DFT results

CuScW2O8 (C2/c) | r²SCAN | quadrupole coupling size (Sc): 10.5 MHz | highest NQR line (Sc): 2.19 MHz | field gradient Vzz (W): 18.7 ×10²¹ V/m² | field gradient's asymmetry (W): 0.37
BeO, O migration by the vacancy mechanism, wurtzite, charge +2 | r²SCAN (remark: not checked against measurements) | migration barrier (one hop, over the shortest distance, 2.68 Å): 2.24 eV
orthorhombic SrIrAl (Pbcm, #57) | r²SCAN | unscreened plasma energy of free electrons: 2.99 eV | least unscreened plasma energy over polarisations: 1.73 eV | lowest plasmon: 10.98 eV | sunlight absorbed by an opaque piece: 47 % | daylight through a 10 nm film: 24 % | width of hyperbolic range: 0.08 eV
rhombohedral SnSb2Te4 (R-3m, #166), Ga dopant on a Sn site (Ga_Sn), 1 in 4 | r²SCAN-L | theoretical widest gap near the Fermi level: 0.293 eV | theoretical gap between filled and empty levels: 0.000 eV
Ag4BiF8 (R-3m) | r²SCAN | theoretical whole band gap of the insulating spin: 2.41 eV
a-SiAlBON (26.4 at.% Si, 10.2 at.% Al, 4.1 at.% B, 29.7 at.% O and 29.7 at.% N) | r²SCAN+rVV10 (remark: a learned potential made the glass) | density: 2.819 g/cm³ | Young's modulus: 161.668 GPa | mean coordination of the cations: 3.976 | mean bond length: 1.717 Å | formation energy: -1.953 eV/atom
tetragonal Sn4SbTe3 (I4/mmm, #139) | r²SCAN+rVV10, harmonic | lowest optical phonon at Γ (negative if imaginary) by r2SCAN: -7 cm⁻¹ | highest phonon at Γ without the LO shift by r2SCAN: 115 cm⁻¹ | lowest phonon among the waves that double the cell (negative if imaginary) by r2SCAN: 29 cm⁻¹ | top of the phonon spectrum by r2SCAN: 128 cm⁻¹
a-Te-In-Ag (18 at.% In and 14 at.% Ag, balance Te) | r²SCAN+rVV10 (remark: a learned potential made the glass) | density: 6.251 g/cm³ | Young's modulus: 28.781 GPa | mean coordination: 3.523 | mean bond length: 2.864 Å | formation energy: -0.120 eV/atom
tetragonal Zr3GeO8 (I-42m, #121), +2% biaxial strain in the (110) plane | HSE06+BSE | binding energy of the lowest direct exciton: 0.612 eV | energy of the lowest bright exciton: 5.392 eV | refractive index at 589 nm with excitons: 2.238
monoclinic Sr2Bi2O2S3 (010) (C2/m, #12), 4.0 Å film | HISS | theoretical smallest direct gap: 4.014 eV
ZrTaO4 (P21/c) | r²SCAN | highest mode slope: 5.6 cm-1/GPa | highest mode Gruneisen parameter: 2.03 | bulk modulus: 233 GPa
Cu2ZrSe3 (C2/m) | r²SCAN+SOC (remark: The undoped crystal's own electrons and holes change the coefficient by 10 μV/K or more up to 10¹⁸ per cm³ at 600 K and up to 10¹⁹ at 900 K, and the second set's often at heavier doping and lower temperature too. Those values, of which some even have their sign reversed, hang on the gap, and on giving electrons and holes the same relaxation time. r2SCAN usually makes a gap too narrow) | undoped Seebeck coefficient (third, 300 K): 311 μV/K | undoped Seebeck coefficient (third, 600 K): 120 μV/K
cubic antiperovskite Ca3BiN, vacant Bi site (Va_Bi), in the growth that favours it most | r²SCAN with HSE06 band edges (remark: further charges may be stable) | formation energy with Fermi level at valence band top (charge +2): -0.24 eV | formation energy with Fermi level at valence band top (charge +1): -0.11 eV | formation energy with Fermi level at valence band top (charge 0): 0.93 eV
Pd7Ag5 (Pmm2) | r²SCAN | states at the Fermi level: 0.70 per eV per atom
triclinic Rb4SnO4 (P-1, #2) | HSE06 | volume: 23 Å³ per atom; vs expt.: volume 22.45 Å³/atom (293 K, diffraction)
orthorhombic Li3CuTe2 (Ibam, #72) | r²SCAN | electrons per atom (filled shells, Cu 3d): 9.9 | band centre from the valence band top (filled shells, Cu 3d): -2.04 eV | electrons per atom (filled shells, Te 5s): 1.8 | band centre from the valence band top (filled shells, Te 5s): -10.99 eV | electrons per atom (filled shells, Te 5p): 5.2 | band centre from the valence band top (filled shells, Te 5p): -2.51 eV
tetragonal ordered Cd0.5Zn0.5GeSb2 (I-4, #82) | PET-OMat-S (machine-learned potential) | volume: 31 Å³ per atom
triclinic Cu2Ti2O5 (P-1, #2) | r²SCAN | density: 4.71 g/cm³ | energy above competing phases: 68 meV/atom | cohesive energy: 5.81 eV/atom
monoclinic BaBi2Ga2O7 (C2, #5), at 600 K | r²SCAN | frequency below which heat is carried (50%): 33 cm-1 | frequency below which heat is carried (90%): 197 cm-1
Ti4IrBi2 (I4/mcm) | r²SCAN | plasma frequency: 1.57 eV | rms Fermi velocity: 2.30 ×10⁵ m/s | resistivity times mean free path: 48.3 ×10⁻¹⁶ Ω m² | lowest plasma frequency: 0.98 eV | highest plasma frequency: 2.33 eV | resistivity times mean free path along best axis: 21.3 ×10⁻¹⁶ Ω m²
L12 LuAl3 (Pm-3m, #221) | r²SCAN | formation energy: -0.4 eV per atom
monoclinic TeBr3 (Cm, #8), at 0.5 GPa | r²SCAN+D3(BJ) | lowest optical phonon at the zone centre (negative if imaginary): 34.11 cm⁻¹
hexagonal Fe3Al9Si (10-11) (P6_3/mmc, #194), 2 Al termination above Al | r²SCAN | work function: 4.4 eV
tetragonal Pt4NiCu3 (P4/mmm, #123) | HSE06 | magnetic moment: 0.2 μB per atom